Calculated properties

Crystal	Space group	System	Functional	Remark	Result	experimental value
IrAgCu₂	P4/mmm	at 2.5 GPa	HSE06 hybrid DFT	-	softest optical mode frequency at q = 0 (negative if unstable) 85.08 1/cm	-
LaAuAl₄Si₂	R3̄m	-	r2SCAN meta-GGA	-	real part of the relative permittivity at 633 nm 11; dielectric loss factor ε″ at 633 nm wavelength 21	-
Li₂SrSiSe₄	I4̄2m	-	at 0 K, r2SCAN	-	largest component of the clamped Pockels tensor 1.49 pm/V; maximum clamped EO figure of merit n³r/εr (εr in the field direction) 1.69 pm/V; constant-strain EO figure of merit n³r in the most favorable direction 16.4 pm/V	-
Sc₆Ge₂SbTe₃	C2/m	-	r2SCAN meta-GGA	-	average Sc Bader charge 1.60 e; average Ge Bader charge -1.97 e; average Sb Bader charge -1.64 e; average Te Bader charge -1.33 e	-
half-Heusler TiIrAs	-	-	r2SCAN meta-GGA	signs depend on the cell's orientation	piezoelectric coefficient d14 -4.8 pC/N	-
MgBeSn₂P₂As₂	P1	-	PET-OMat-S (machine-learned potential)	-	softest optical mode frequency at q = 0 (negative if unstable) 77.02 1/cm	-
Gd2Mn2O7	Fd-3m	-	r2SCAN meta-GGA	-	shear modulus μ 115 GPa; Young's modulus E 290 GPa	-
Ta₂WMoP₄	P3m1	-	r2SCAN meta-GGA	-	bulk resistivity at room temperature 40.7 μΩ-cm	-
Sc₄Al₃N₇	C2/m	substitutional Ge on the Al site (site 1 of 2), 1 in 9	GGA-PBEsol	-	substitution energy 3.28 eV	-
InGaSe₂I₂	Cm	-1.5% biaxial strain in the (010) plane	PET-OMat-S+D3(BJ) (machine-learned potential)	-	softest optical mode frequency at q = 0 (negative if unstable) 22.37 1/cm	-
pyrochlore Ca₂Sb₂O₇	-	electron transport	HSE06 + SOC	-	Seebeck coefficient at 900 K and a carrier concentration of 1e+18 cm⁻³ -483 μV/K; Seebeck coefficient at 900 K and a carrier concentration of 1e+19 cm⁻³ -288 μV/K; Seebeck coefficient at 900 K and a carrier concentration of 1e+20 cm⁻³ -118 μV/K	-
chalcopyrite CdSnAs₂	-	-	r2SCAN+rVV10	-	magnetization M 0.00 μ_B/atom	-
MgHgS₂	Cm	-1% biaxial strain in the (001) plane	GGA-PBEsol	-	atomic volume 23.7 A^3/atom	-
Zn₂Ga	Cmcm	-	r2SCAN meta-GGA	-	ρλ product along the least favorable axis 11.5 ×10⁻¹⁶ Ω m²	-
Cs2AgSbCl6 double perovskite	Fm-3m	-	HSE06 hybrid DFT	-	calculated energy gap 2.17 eV	-
BaSr2H6	Immm	-	HSE06 hybrid DFT	-	calculated direct band gap 2.69 eV; calculated E_gap with SO coupling 1.93 eV	-
BaZnTe₂O₇	Ama2	-	GGA-PBEsol	-	softest optical mode frequency at q = 0 (negative if unstable) 56.74 1/cm; average high-frequency dielectric constant 4.438; static refractive index n(0) averaged over directions 2.107	-
KGa₃	I4̄m2	-	r2SCAN meta-GGA	-	centre of the most intense infrared absorption band 149 1/cm; intensity of the strongest IR band 107 km/mol; IR intensity summed over all modes 331 km/mol; frequency of the highest polar LO mode 285 1/cm	-
RbSb(PO₄)₂	P3̄	-	r2SCAN meta-GGA	-	distance to the convex hull 0.0 meV/atom; cohesion energy 4.91 eV/atom; ρ 3.72 g/cc; ΔEf with SOC -2.178 eV/atom	-
Ag₄SeS	P4mm	-	r2SCAN meta-GGA	-	shear modulus μ 9.7 GPa; Young's modulus E 25.7 GPa; Poisson ratio 0.33; ρ 6.38 g/cc; bulk modulus under hydrostatic loading 22.3 GPa; universal anisotropy factor AU 8.2	Ag4SeS (aguilarite, P21/c): density = 7.586 g/cm³ (298 K)
C₂₀H₁₇ClN₂O₄	P1	-	r2SCAN+rVV10	-	stiffness matrix element C44 5.4 GPa; stiffness matrix element C55 7.8 GPa; stiffness matrix element C66 7.3 GPa; stiffness matrix element C14 -2.1 GPa; stiffness matrix element C15 -3.4 GPa; stiffness matrix element C16 3.0 GPa	-
Al₂GeO₄(OH)₂	C2/c	-	r2SCAN meta-GGA	-	shear modulus μ 79.7 GPa; Young's modulus E 198 GPa; Poisson ratio 0.24; ρ 3.81 g/cc; bulk modulus under hydrostatic loading 125 GPa; universal anisotropy factor AU 0.64	-
CrTeI	P3m1	-	r2SCAN+rVV10	-	electron effective mass for density of states calculations 1.9 mₑ; NC (300 K) 6.4e+19 per cm³; ΔE to next CB (same spin) 0.06 eV; energy offset to the CBM of the other spin channel 1.08 eV; hole mass 0.80 mₑ; effective hole mass for density of states calculations 1.5 mₑ	-
YCuGa	P6̄m2	-	r2SCAN meta-GGA	-	occupation n_4p per Ga atom 2.6; mean energy of the filled gallium 4p states measured from the Fermi level -2.10 eV	-
Pd₉Al₂Te	P4/mmm	-	r2SCAN meta-GGA	-	atomic volume 15.2 A^3/atom	-
TeO2	Fdd2	-	r2SCAN shifted to the HSE06 gap	-	RI (long-wavelength limit) 2.08; electronic part of the relative permittivity (εel) 4.33; real part of the complex refractive index at 589 nm 2.14; long-wavelength refractive-index anisotropy 0.314; birefringence at 589 nm 0.348; Abbe number 25	TeO2 (alpha, tetragonal paratellurite, P41212): electronic permittivity = 5.38 (single crystal, along c, 300 K, FT-IR reflectance); TeO2 (phase not stated): refractive index = 2.26 (single crystal, at 630 nm, anomalous Bragg diffraction geometry); TeO2 (tellurite, Pbca): size of the birefringence = 0.35 (single crystal, at 671 nm)
Mn(SCN)2	C2/m	-	HSE06 hybrid DFT	-	calculated direct band gap 3.91 eV	-
antifluorite K₂ReCl₆	Fm3̄m	-1.5% uniaxial strain along [001]	r2SCAN meta-GGA	not the ground state	magnetization M 0.33 μ_B/atom	-
Ti₆AlSn	P3̄m1	2 + 2 superlattice	SevenNet-0 (machine-learned potential)	-	atomic volume 17.4 A^3/atom	-
Tl₂PdPt₃S₆	P3̄m1	-	HSE06 hybrid DFT	-	calculated direct band gap 0.84 eV; calculated E_gap with SO coupling 0.71 eV; calculated minimum direct band gap with spin-orbit coupling 0.76 eV	-
Rb₂Pt(CN)₄	Imma	p-type transport	r2SCAN + SOC	-	maximum PF/τ at 300 K 17 ×10¹⁰ W/(m K² s); maximum PF/τ at 600 K 22 ×10¹⁰ W/(m K² s); maximum PF/τ at 900 K 25 ×10¹⁰ W/(m K² s)	-
NbNiAl	Imma	-	r2SCAN meta-GGA	-	zz component of the Nb electric-field-gradient tensor in its principal axis system -2.06 ×10²¹ V/m²; quadrupole asymmetry parameter for niobium 0.32; size of the Nb NMR quadrupolar coupling CQ 16.0 MHz; frequency of the uppermost Nb NQR line 2.64 MHz; zz component of the Ni electric-field-gradient tensor in its principal axis system 1.92 ×10²¹ V/m²; quadrupole asymmetry parameter for nickel 0.87	-